Simulation summary

crystal, symmetry, system, functional, result, observed
monoclinic Bi1 Pb3 Sc1 Th3, "Cm, monoclinic", -, PBEsol, volume per atom 31 Å3/atom, -
cubic Ge1 Ir4 Zn3, "Im-3m, cubic", -, "r2SCAN, Reuss's bound at 300 K", r2SCAN Reuss-averaged bulk modulus at 300 K 231.5 GPa, -
orthorhombic Cu4 Mn3 P3, "Cmcm, orthorhombic", -, r2SCAN+rVV10, maximum local magnetic moment 3.56 μ_B; magnetization 0.00 T; absolute DOS spin polarization at E_F 0.0 %; energy of the lowest non-ferromagnetic order relative to the ferromagnetic state -231 meV per magnetic atom, -
B2 YZn, -, -2% biaxial strain in the (001) plane, PBEsol, volume per atom 21 Å3/atom, unstrained YZn (Pm-3m): volume = 22.90 Å³/atom (diffraction)